Simulation summary

- MoO2F [P3121]: r2SCAN+rVV10 theoretical band gap 0.00 eV
- C2HfPb2Zr3 [P3m1]: HSE06 hybrid DFT theoretical band gap 0.00 eV
- PbS4Sr3 [P4/mmm]: DFT-LDA theoretical band gap 1.16 eV
- C20H22F4I2N4O2 [P-1]: r2SCAN+rVV10 theoretical band gap 3.28 eV
- NbCoAl [Pnma], (100) surface, 6.0 Å film: DFT (PBEsol) theoretical band gap 0.00 eV
- InLaZn2 [Pmma]: DFT-LDA theoretical band gap 0.00 eV
- HfMgN2 [R-3m], -1% uniaxial deformation along [0001]: DD-PBE0 theoretical band gap 2.09 eV
- Pd5ZnBi [P4/mmm], +1% biaxial strain in the (001) plane: r2SCAN+rVV10 theoretical band gap 0.00 eV
- Zr2VAlN2 [Imm2], on the lattice of Ti2VAlN2: HSE06 hybrid DFT theoretical band gap 0.00 eV
- CdF6RbRh [Imma]: HSE06 hybrid DFT theoretical band gap 3.41 eV
- Li2PbThBr8 [P-1]: HSE06 hybrid DFT theoretical band gap 4.30 eV
- CuPtS4 [C2/c]: HSE06 hybrid DFT theoretical band gap 0.76 eV
- AuBa6Ni [P-31c]: DFT-LDA theoretical band gap 0.00 eV
- MoO6TaTi [P-31c]: r2SCAN+U theoretical band gap 2.30 eV
- MoNb4Si3 [I4/mcm]: r2SCAN meta-GGA theoretical band gap 0.00 eV
- BaF6Sn2 [C2/c]: HSE06 hybrid DFT theoretical band gap 4.30 eV
- B2KO6RaY [R3m]: HSE06 hybrid DFT theoretical band gap 5.56 eV
- MoAl [Cmmm]: MS1 theoretical band gap 0.00 eV
- B4InLiO10Sr2 [P2_1/c]: r2SCANh theoretical band gap 5.68 eV
- AlGaNSb [P-4m2]: HSE06 hybrid DFT theoretical band gap 0.00 eV
- Li5PdZn [R3m]: r2SCAN meta-GGA theoretical band gap 0.00 eV
- macedonite (lead titanate), [110] axis strained by +1.5%, remaining dimensions unchanged: DFT-LDA theoretical band gap 1.70 eV
- InPd5 [C2/m]: HSE06 hybrid DFT theoretical band gap 0.00 eV
- TlNbOBr4 [C2]: SCAN+rVV10 theoretical band gap 1.35 eV
- MnV2O5 [Cmcm]: HSE06 hybrid DFT theoretical band gap 3.50 eV
- Co2CrIr [Ama2]: r2SCAN meta-GGA theoretical band gap 0.00 eV
- ThOS (thorium oxysulfide) [P4/nmm]: r2SCAN meta-GGA theoretical band gap 1.53 eV; vs observed: optical gap 2.22 eV (at an unstated temperature, by optical absorption, on a single crystal)
- GeSeS [I-42d], random solid solution: HSE06 hybrid DFT theoretical band gap 2.74 eV
- Rb2InBiIBr5 [P1]: HSE06 hybrid DFT theoretical band gap 1.54 eV
- AsNaTe2 [C2]: HSE06 hybrid DFT theoretical band gap 0.98 eV
- Ag2BiIn4Ni2Sb3 [C2]: HSE06 hybrid DFT theoretical band gap 0.00 eV
- Ir3Li3Si2SnTi3 [Imm2], (100)-plane biaxial strain: +2.25%, cell clamped out of plane: r2SCAN+D3(BJ)-ATM+SOC theoretical band gap 1.17 eV